Laboratory data

In the laboratory, Fe6W6C (Fd-3m, 104 atoms per cell, diffraction) shows a unit cell volume of 1306 Å³.
In the laboratory, ZnBi (P63mc, Z = 2, diffraction) shows a unit cell volume of 133.8 Å³.
According to lab measurements, Rb2Co2O3 (Pnma, 28 atoms per cell, diffraction) has a unit cell volume of 568.7 Å³.
In the laboratory, Tm (hcp, P63/mmc, 2 atoms per cell, 298 K) shows a unit cell volume of 60.23 Å³.
In the laboratory, ZnS (R3m, hexagonal axes, Z = 60, diffraction) shows a unit cell volume of 2373 Å³.
According to lab measurements, HC3SN (P-1, Z = 4, 296 K, diffraction) has a unit cell volume of 342.4 Å³.
In the laboratory, LaS2 (Pnma, 24 atoms per cell, diffraction) shows a unit cell volume of 550.3 Å³.
In the laboratory, KC2O4N4H3 (P21/c, Z = 4, 296 K, diffraction) shows a unit cell volume of 628 Å³.